HSE gives Ag2Zn2TeO6 [C2/m] an average volume per atom of 14.2 Å³ per atom.
r²SCAN+rVV10 predicts that KTlGa2Cl8 [R-3] has an average volume per atom of 28.3 Å³ per atom.
SevenNet-0+D3(BJ) (machine-learned potential) gives AsFCl2 [Cm] (at 6 GPa) (remark: doubtful: it relaxed to a cell whose proportions differ from the given one's by over 8%) an average volume per atom of 18.4 Å³ per atom.
r²SCAN predicts that Ca2Cu3AuSn4 [P-4m2] has an average volume per atom of 21.8 Å³ per atom.
r²SCAN+rVV10 predicts that Sr4SnO6 [R-3c] has an average volume per atom of 15.3 Å³ per atom.
r²SCAN+D3(BJ) gives Al6TeSe2S3 [P3m1] an average volume per atom of 24.2 Å³ per atom.
HSE predicts that Ti4O5 [I4/m] (-2% biaxial strain in the (001) plane) has an average volume per atom of 9.6 Å³ per atom.
r²SCAN gives Ca4ZnTe4S [Immm] an average volume per atom of 29.3 Å³ per atom.
vdW-DF3-opt1 predicts that CBrN [P4/nmm] (at p = 0.5 GPa) has an average volume per atom of 20.3 Å³ per atom.
r²SCAN predicts that CrCoP [Pnma] (remark: doubtful) has an average volume per atom of 11.5 Å³ per atom.
r²SCAN+rVV10 predicts that MgZn2Be2Te5 [C2] has an average volume per atom of 26.6 Å³ per atom.
r²SCAN predicts that Cu5Zn7 [C2/m] has an average volume per atom of 12.7 Å³ per atom.
r²SCAN gives V6FeCo [P4/mmm] an average volume per atom of 12.4 Å³ per atom.
mBEEF predicts that Ru3Cu2Al5 [P4/mmm] has an average volume per atom of 13.0 Å³ per atom.
r²SCAN gives MgCu2Au8 [C2/m] an average volume per atom of 16.4 Å³ per atom.
SevenNet-l3i5 (machine-learned potential) gives TaPt7 [C2/m] an average volume per atom of 15.9 Å³ per atom.
Stillinger-Weber (force field) gives HgZn5S5Se [P3m1] an average volume per atom of 21.2 Å³ per atom.
r²SCAN predicts that Fe5Sn [P-3m1] has an average volume per atom of 13.1 Å³ per atom.
SevenNet-0 (machine-learned potential) gives ordered In1.5Ga0.5O3 [R3] an average volume per atom of 12.4 Å³ per atom.
In the lab, C2H3F2NO (P21/c) shows a volume of 10.11 Å³/atom (diffraction). r²SCAN+rVV10 predicts that C2H3F2NO [P21/c] has an average volume per atom of 8.9 Å³ per atom.
GGA-PBEsol predicts that CaSrBiAsO6 [R3] has an average volume per atom of 13.2 Å³ per atom.
r²SCAN gives Hf3C2Sb [P6_3/mmc] an average volume per atom of 15.7 Å³ per atom.
HSE gives ordered HfZr0.5Ti0.5N [Pm] (superlattice with 1/1 periodicity) an average volume per atom of 14.9 Å³ per atom.
r²SCAN predicts that Co3GaAl2 [P4/mmm] has an average volume per atom of 11.5 Å³ per atom.
As measured, ZnCN2 (I-42d) at ambient pressure has a volume of 13.16 Å³/atom (293 K, diffraction). DFT-LDA predicts that ZnCN2 [I-42d] (at p = 4 GPa) has an average volume per atom of 11.7 Å³ per atom.
GGA-PBEsol predicts that Mn5RuFe4 [P4/mmm] has an average volume per atom of 11.1 Å³ per atom.
r²SCAN+rVV10 predicts that CaLa2ScSe4 [P2/m] has an average volume per atom of 25.3 Å³ per atom.
In the lab, NaGaSi2O6 (C2/c) shows a volume of 10.43 Å³/atom (295 K, diffraction). HSE gives Ga-jadeite (NaGaSi2O6) an average volume per atom of 10.5 Å³ per atom.
optB88-vdW gives NbRuPdCu [Pmmm] an average volume per atom of 14.7 Å³ per atom.
In the lab, BaBiO3 (C2/m) shows a volume of 16.51 Å³/atom (diffraction). MACE-MPA-0 (machine-learned potential) gives BaBiO3 [P-1] an average volume per atom of 17.2 Å³ per atom.
PET-OMAD-S (machine-learned potential) predicts that ordered W0.5Mo1.5Nb [P4/mmm] has an average volume per atom of 16.0 Å³ per atom.
MACE-MPA-0 (machine-learned potential) gives SrAuNiZn [R3m] an average volume per atom of 22.4 Å³ per atom.